First-principles data

[r2SCAN+rVV10 with HSE06 band edges] MgHgCd2Se4 [I-42m], Li on Hg's site, in the growth that favours it most: formation energy with Fermi level in mid gap = 0.39 eV
[DFT (r2SCAN)] Sc3PtGa3 intermetallic [#12]: interband ε2 (3 eV) = 10, interband ε2 (5 eV) = 11
[r2SCAN+rVV10] PtTeSe on MoSTe (remark: unreliable, as it has next to no gap): binding energy = 16.7 meV/Å², spacing = 3.62 Å
[hybrid DFT (HSE06)] La4SbP2Te [#10]: bulk modulus = 68 GPa
[hybrid DFT (HSE06)] K2AgBi intermetallic [#63]: calculated least direct gap = 1.65 eV, calculated band gap with spin-orbit coupling = 1.12 eV, calculated least direct gap with spin-orbit coupling = 1.27 eV
[r2SCAN+SOC] Rh4Cu intermetallic [#87], (110) slab, 8.4 Å thick: work function = 4.7 eV
[r2SCAN+U] BaFeF4 (barium iron fluoride) [#36]: volume = 15 Å³/atom [lab value: volume = 15.33 Å³/atom (diffraction)]
[hybrid DFT (HSE06)] TiW2C2 (titanium tungsten carbide) [#71]: formation energy = -0.4 eV/atom
[DFT (r2SCAN)] Au2Sn3 [C2/m]: electrons per atom (filled shells, Au 5d) = 9.6, band centre from the Fermi level (filled shells, Au 5d) = -5.23 eV, electrons per atom (filled shells, Sn 5s) = 1.7, band centre from the Fermi level (filled shells, Sn 5s) = -6.97 eV, electrons per atom (filled shells, Sn 5p) = 2.5, band centre from the Fermi level (filled shells, Sn 5p) = -3.34 eV
[DFT (r2SCAN)] ScPSe [#62]: states at the Fermi level = 0.037 per eV per atom
[DFT (r2SCAN)] LaCoGa [P21/c]: elastic constant (C44) = 28.3 GPa, elastic constant (C55) = 41.3 GPa, elastic constant (C66) = 34.7 GPa, elastic constant (C15) = 4.9 GPa, elastic constant (C25) = -7.2 GPa, elastic constant (C35) = 0.6 GPa
[optB88-vdW] YScTa intermetallic [#107]: formation energy = 0.2 eV/atom
[HSE06 + spin-orbit coupling] kesterite AgCuZnSnSe4, hole transport: Seebeck coefficient at 600 K (doping 1e+18 per cm³) = 611 μV/K, Seebeck coefficient at 600 K (doping 1e+19 per cm³) = 415 μV/K, Seebeck coefficient at 600 K (doping 1e+20 per cm³) = 233 μV/K, Seebeck coefficient at 600 K (doping 1e+21 per cm³) = 104 μV/K
[DFT (r2SCAN)] SrTiH4 (strontium titanium hydride) [#166], P = 6 GPa: lattice constant a = 3.415 Å, lattice constant c = 17.69 Å, density = 3.890 g/cm³, mean distance to the nearest neighbour = 1.966 Å, shortest distance from H to its first shell of neighbours = 1.828 Å, longest distance from H to its first shell of neighbours = 2.497 Å
[DFT (r2SCAN)] Rh2Sb (rhodium antimonide) [#225]: volume = 18 Å³/atom [lab value: Rh2Sb (Pnma): volume = 15.89 Å³/atom (diffraction)]
[DFT (r2SCAN)] Hf2Mn3Ni intermetallic [#166] (remark: metallic, and in good metals electrons carry most of the heat): bulk over shear modulus = 1.23, longitudinal sound speed = 4.77 km/s, transverse sound speed = 2.98 km/s, mean sound speed = 3.29 km/s, Debye temperature = 393 K, minimum lattice thermal conductivity = 0.96 W/(m K)
[r2SCAN+U] SrNiReO6 (strontium nickel rhenium oxide) [#5]: Curie temperature = 2.3 K, mean field temperature = 5.4 K, Curie Weiss temperature = 5.4 K, magnon bandwidth = 5.3 meV, spin wave stiffness = 4.7 meV Å², exchange stiffness = 0.02 pJ/m
[DFT (r2SCAN)] Pa2Sn4O9 (protactinium tin oxide) [#12]: volume = 16 Å³/atom
[r2SCAN + spin-orbit coupling] LaCuMgSe3 (lanthanum copper magnesium selenide) [#11] (remark: The undoped crystal's own electrons and holes change the coefficient by 10 μV/K or more up to 10¹⁸ per cm³ at 900 K, and the second set's often at heavier doping and lower temperature too. Those values hang on the gap, and on giving electrons and holes the same relaxation time. r2SCAN usually makes a gap too narrow. HSE06 gives these bands a gap of 1.49 eV): undoped Seebeck coefficient with scattering by density of states (600 K) = -782 μV/K, undoped Seebeck coefficient with scattering by density of states (900 K) = -532 μV/K
[DFT (r2SCAN)] Ti2Cu2Ga3 intermetallic [#63]: formation energy = -0.3 eV/atom
[DFT (r2SCAN)] GdMg2Ni9 [R-3m]: magnetisation = 0.28 T, spin polarisation at Fermi level = 51 %
[DFT (r2SCAN)] YSc4O (yttrium scandium oxide) [#63]: states at the Fermi level = 0.89 per eV per atom
[hybrid DFT (HSE06)] In2Al4As5Bi [P3m1], -2.25% biaxial strain in the (0001) plane: strain normal to the (0001) plane = 1.186 %
[r2SCAN+rVV10] Ag3NbTe2S2 [#35]: mean Bader basin volume (Ag) = 23.2 Å³, mean Bader basin volume (Nb) = 15.2 Å³, mean Bader basin volume (Te) = 41.9 Å³, mean Bader basin volume (S) = 29.7 Å³